We ran r2SCAN+rVV10 shifted to the HSE06 gap on Cs$_{2}$Pr$_{2}$NpSe$_{6}$ (space group C2/m) and found that its static refractive index n(0) is 2.22, its high-frequency dielectric constant is 4.91, its 589 nm refractive index is 2.37, its Δn (long-wavelength limit) is 0.164, its birefringence (λ = 589 nm) is 0.236 and its threshold energy for direct absorption of 1 per micrometer is 2.64 eV.

We ran DFT-HSE06 on LaCu2Si (space group R-3m) (on the lattice of LaNi2Si) (remark: without LO-TO splitting) and found that its top zone-centre optical mode is 367 cm-1.

We ran DFT-r2SCAN on Ni$_{3}$Au$_{4}$ (space group I4/mmm) and found that its current spin polarization P (majority minus minority) is 29 %, its min. plasma freq. over all directions is 4.91 eV, its max. eigenvalue of the ω$_{p}$ tensor is 5.00 eV, its resistivity–mean free path product is 10.9 10⁻¹⁶ Ω m², its ρλ along the best axis is 10.7 10⁻¹⁶ Ω m² and its resistivity scaling figure of merit ρ$_{0}$ × λ (worst axis) is 11.4 10⁻¹⁶ Ω m².

When NaYAs$_{2}$O$_{7}$ (space group C2) is calculated with DFT-r2SCAN, the cell volume per atom is 14.4 A^3/atom.

When a (210) slab of rock salt sodium bromide (space group Fm$\bar{3}$m) (terminated by half a plane of NaBr over NaBr, from the bulk band edges) is calculated with DFT-HSE06, the conduction band minimum below the vacuum level is 1.60 eV. As measured, NaBr (Fm-3m) has a surface electron affinity of 0.4 eV (experimental parameter quoted from the review by Poole et al.).

When the tetragonal NbP(001)/trigonal Te(10$\bar{1}$0) interface is calculated with r2SCAN+rVV10 with HSE06 band edges (remark: this method failed a lab check: a barrier's change between two metals on one substrate), the Schottky barrier height for electrons is 0.27 eV.

When Ta$_{2}$Mn$_{3}$Ru (space group P6$_{3}$/mmc) (double counting: fixed, bands: pbesol, kelvin: 300) is calculated with PBEsol+DMFT at 300 K with a fixed double counting, paramagnetic, the PM-state E$_{gap}$ (DMFT) is 0.0 eV, the DMFT mass enhancement is 1.80, the DMFT Sommerfeld coefficient C$_{el}$/T per formula unit is 45.3 mJ/(mol K²), the DMFT long-time local moment along one axis in the paramagnetic state, maximum over sites is 0.60 μB and the largest single-axis instantaneous local moment from dynamical mean-field theory is 2.23 μB.

When YCuAgSi$_{2}$ (space group I$\bar{4}$m2) is calculated with DFT-r2SCAN, the 4d-projected electron count per Y site in the occupied bands is 2.2, the band center ε_4d − E$_{F}$ of occupied Y states is -2.89 eV, the 3d-projected electron count per Cu site in the occupied bands is 9.7, the band center ε_3d − E$_{F}$ of occupied Cu states is -3.58 eV, the 4d-projected electron count per Ag site in the occupied bands is 9.7 and the band center ε_4d − E$_{F}$ of occupied Ag states is -6.20 eV.

We ran DFT-r2SCAN on Y$_{2}$Sc$_{5}$Zr (space group Pbam) and found that its 4d-projected local density of states at the Fermi level per eV per yttrium atom is 1.15, its 3d-projected local density of states at the Fermi level per eV per scandium atom is 1.08 and its 4d-projected local density of states at the Fermi level per eV per zirconium atom is 0.99.

We ran DFT-r2SCAN on Sr$_{4}$PdO$_{6}$ (space group R$\bar{3}$c) (T = 600 K) and found that its cutoff frequency for 50% of the phonon heat transport in 100 nm grains is 75 cm-1 and its cutoff frequency for 90% of the phonon heat transport in 100 nm grains is 228 cm-1.

We ran r2SCAN+rVV10 on germanium dibromide (GeBr$_{2}$) (space group P2$_{1}$/m) and found that its energy above the convex hull of competing phases is 17 meV/atom.

When a P substitutional on Se in 2H-tungsten diselenide is calculated with r2SCAN+rVV10 with HSE06 band edges, the ε(0/−1) − E$_{v}$ is 0.09 eV and the E$_{c}$ − ε(0/−1) is 1.41 eV.

When the 121Sb Mössbauer spectrum of YSc4Sb5 (space group Immm) is calculated with r2SCAN+rVV10, the average isomer shift relative to InSb is 1.32 mm/s.

We ran r2SCAN+rVV10 on zinc blende cobalt(II) selenide and found that its E$_{form}$ is -0.27 eV atom⁻¹. Experiment gives CoSe (P63/mmc) a formation enthalpy of -14.6 kcal/mol, or -0.317 eV/atom (298 K).

We ran DFT-r2SCAN on HfTi$_{2}$NbN$_{4}$ (space group P2/m) and found that its maximum ρλ over the transport axes is 8.82 ×10⁻¹⁶ Ω m².

When MoPt5 (space group P2/m) is calculated with AM05, the DOS near E$_{F}$ (about ±0.4 eV) is 1.070 states/eV per atom.